Computed values

Compound  Space group  Case  Method  Remark  Result  expt.
(NH4)2PaF7  P21/c  -  r2SCAN+rVV10  -  E_form -2.1 eV per atom  -
ordered Na0.5Rb0.5O  Imm2  -  DFT (LDA)  -  electron effective mass 0.67 m_0  -
platinum tin selenide PtSnSe4  C2/m  electron carriers  HSE06+SOC  -  Seebeck coefficient at 300 K and a carrier concentration of 1e+18 cm⁻³ -516 uV/K; Seebeck coefficient at 300 K and a carrier concentration of 1e+19 cm⁻³ -324 uV/K; Seebeck coefficient at 300 K and a carrier concentration of 1e+20 cm⁻³ -171 uV/K; Seebeck coefficient at 300 K and a carrier concentration of 1e+21 cm⁻³ -76 uV/K  -
barium magnesium silicide BaMgSi  Pnma  -  HSE06+SOC  -  S_undoped(600 K) with DOS scattering -157 uV/K; S_undoped(900 K) with DOS scattering -110 uV/K  -
palladium silver antimonide Pd3Ag2Sb  Cmmm  -  DFT-PBEsol  doubtful: it relaxed to a cell whose proportions differ from the given one's by over 8%  V/N 16 Å^3/atom  -
BaHg2ZnF8  P2/m  -  DFT-r2SCAN  -  energy above the ground-state hull 78 meV atom⁻¹; cohesion energy 3.39 eV per atom; crystallographic density D_x 6.78 g/cm³; formation energy per atom including spin-orbit coupling -2.424 eV per atom  -
14H-silicon carbide  P3m1  -  DFT-r2SCAN  -  bulk modulus K 228 GPa  SiC (phase not stated): bulk modulus = 224 GPa
intermetallic BaCu4Al  Cmmm  -  DFT-r2SCAN  -  bulk modulus K 76 GPa  -
erbium rhodium antimonide Er4Rh7Sb6  Im-3m  -  DFT-r2SCAN  -  bulk modulus K 136 GPa  -
bismuth magnesium vanadium oxide BiMg2VO6  Cmcm  neutral v(Mg), Mg-rich conditions  DFT-r2SCAN  -  energy of formation 9.3 eV  -
V5P3N  P6_3/mcm  -  DFT-r2SCAN  -  antiferromagnetic transition temperature 97 K; magnetic ordering temperature in the mean-field approximation 129 K; Curie–Weiss temperature 17 K; spin-wave bandwidth 103 meV  -
cubic sodium sulphide  -  -  OFR2  -  modulus of elasticity in shear (isotropic) 19.7 GPa; aggregate Young's modulus 49.6 GPa; ν_iso 0.256; C11 61.4 GPa; C12 20.0 GPa; C13 20.0 GPa  C11 = 81.4 GPa (antifluorite), C12 = 33.4 GPa (antifluorite)
barium manganese oxide Ba5Mn5O13  P4/m  -  DFT-PBEsol  -  V/N 13 Å^3/atom  -
HfZrO4  Pc  Ga on Hf's site next to Sr on Hf's site, an ordered alloy  DFT-HSE06  the host may rearrange around Ga_Hf–Sr_Hf(0); shallow levels aren't counted  maximum stable charge 0 e  -
beryllium tungsten nitride Be3WN4  Pmn2_1  (010) face  DFT-r2SCAN  -  VBM depth below vacuum 6.3 eV  -
intermetallic YScRuIn  P4mm  -  DFT-r2SCAN  -  average Bader charge of Y 1.49 e; average Bader charge of Sc 1.47 e; average Bader charge of Ru -1.93 e; average Bader charge of In -1.03 e  -
LaSeS  P4bm  -  DFT-r2SCAN  -  bulk modulus K 72 GPa  -
sodium scandium plutonium telluride Na3ScPu2Te6  C2/m  -  DFT-HSE06  -  computed E_g^dir 1.82 eV  -
americium chloride AmCl5  P-1  -  r2SCAN+rVV10  -  energy above the ground-state hull 70 meV atom⁻¹; cohesion energy 3.13 eV per atom; crystallographic density D_x 4.36 g/cm³; formation energy per atom including spin-orbit coupling -1.613 eV per atom  -
r-BS  R-3m  -  r2SCAN+rVV10  -  m*_DOS (electrons) 2.8 m_0; conduction-band effective DOS at 300 K 1.2e+20 per cm³; gap to the next-higher conduction band 0.46 eV; hole effective mass m_h* 0.60 m_0; hole density-of-states effective mass 0.93 m_0; effective density of states in the valence band at 300 K 2.2e+19 per cm³  hole mass = 0.93 m_e (in the basal plane, 295 K, micro-ARPES)
intermetallic CaAgBi  P6_3mc  O(Bi), in the growth regime where the defect forms most readily  r2SCAN+rVV10 with HSE06 band edges  further charges may be stable  E_f(q = 0, E_F = E_VBM) 2.84 eV; E_f(q = -1, E_F = E_VBM) 2.84 eV; E_f(q = -3, E_F = E_VBM) 2.95 eV  -
amorphous Zr56Hf37La7 oxynitride with 35% N  -  -  r2SCAN+rVV10  a learned potential made the glass  dens. 7.102 g/cm³; Young's modulus E 139.280 GPa; average cation coordination 6.032; bond length averaged over all bonds 2.170 Å; formation energy relative to the pure elements -2.944 eV per atom  -
MgVTeO6  P-31c  -  DFT-r2SCAN  -  elastic stiffness C11 292 GPa; elastic stiffness C12 127 GPa; elastic stiffness C13 59.7 GPa; elastic stiffness C33 159 GPa; elastic stiffness C44 54.8 GPa; elastic stiffness C15 -4.0 GPa  -
Ba2NiFe10Sn2O22  P-3m1  -  r2SCAN+U  -  conduction-band effective mass parallel to the ab plane 2.6 m_0  -
Na2Pb3ZrS6  C2/m  -  DFT-r2SCAN  -  energy above the ground-state hull 29 meV atom⁻¹; cohesion energy 4.00 eV per atom; crystallographic density D_x 5.48 g/cm³; formation energy per atom including spin-orbit coupling -1.100 eV per atom  -
nickel copper telluride NiCuTe  P4/nmm  (001) face, film 5.8 angstroms in thickness  DFT-r2SCAN  -  surface energy per unit area 0.4 J/m²  -
intermetallic Y2Ni2Sn  Immm  -  DFT-PBEsol  -  N(E) within ~0.2 eV of E_F 0.722 states/eV per atom  -
strontium magnesium rhenium nitride Sr2MgReN4  P2_1/m  -  DFT-r2SCAN  -  net magnetic moment μ 0.0 μB per atom  -
intermetallic ZrPd6Ga  Amm2  (001)-plane biaxial strain: +1.5%, cell clamped out of plane  DFT-HSE06  -  computed band gap E_g 0.0 eV  -
SrPtAuIn2  P4/nmm  -  DFT-r2SCAN  -  computed E_gap with SO coupling 0.00 eV  -
niobium molybdenum chromium nitride NbMo2CrN4  P3m1  P3m1-ordered, unlike-pair fraction 14%  LAK  doubtful: it includes the strain energy of another functional's geometry  ΔE relative to the P3m1 ordered structure (9% unlike pairs) -2.706 meV atom⁻¹  -
ordered Ta0.5Nb0.5C  P4/mmm  -  DFT-r2SCAN  -  Fermi-level DOS including spin-orbit effects 0.33 per eV per atom; cohesive energy per atom with spin-orbit coupling (SOC) 7.93 eV per atom  -